Calculated properties

In experiments on CaF2 (Fm-3m), the smallest direct gap is 12.1 eV (far-UV reflectance).
Q: What does PBEsol+D3(BJ) give for CaF2 (calcium difluoride) (Fm-3m, No. 225)?
A: The computed smallest direct gap is 7.630 eV.

Q: What does PBE0@PBE give for AlAs2Ga2P (I-4m2, No. 119) (under uniaxial strain of +1.5% in the [100] direction)?
A: The computed smallest direct gap is 2.628 eV.

Task: estimate the DFT (PBEsol) result for Al3NP2 (Imm2, No. 44).
Answer: computed smallest direct gap 0.222 eV

Q: What does DFT (LDA) give for LiZnPS4 (lithium zinc thiophosphate) (I-4, No. 82) (external pressure of 1.5 GPa)?
A: The computed smallest direct gap is 2.869 eV.

Q: What does DFT (PBE) give for elpasolite-type AgCs2F6In (under uniaxial strain of +1.5% in the [001] direction)?
A: The computed smallest direct gap is 2.050 eV.

Task: estimate the hybrid DFT (HSE06) result for CdPbSSe (P6_3mc, No. 186).
Answer: computed smallest direct gap 1.952 eV

Task: estimate the DFT (r2SCAN) result for rock salt caesium fluoride (Fm-3m, No. 225).
Answer: computed smallest direct gap 6.202 eV

Experiment gives unstrained LaScO3 (Pnma) a band gap of 6.0 eV (onset of optical conductivity).
Task: estimate the HSE03 result for LaScO3 (lanthanum scandium oxide) (P-6m2, No. 187) (with the lattice vectors of LaLuO3).
Answer: computed smallest direct gap 3.038 eV

As measured, GaAs (F-43m) at ambient pressure has a band gap of 1.43 eV (bulk).
Task: estimate the HSE06@PBE result for zinc blende gallium(III) arsenide (F-43m, No. 216) (external pressure of 4 GPa).
Answer: computed smallest direct gap 1.719 eV

Experimentally, Si (diamond, Fd-3m) at ambient pressure has a smallest direct gap of 3.4 eV (approximate).
Task: estimate the hybrid DFT (HSE06) result for diamond cubic elemental silicon (Fd-3m, No. 227) (external pressure of 6 GPa).
Answer: computed smallest direct gap 3.345 eV

Task: estimate the r2SCANh result for 3R-molybdenum(IV) sulfide (R3m, No. 160).
Answer: computed smallest direct gap 2.369 eV

Task: estimate the DFT (PBEsol) result for OsS2 (osmium(IV) sulfide) (Pnnm, No. 58) (remark: doubtful: the gap is so narrow that the bands may be crossed or inverted).
Answer: computed smallest direct gap 0.696 eV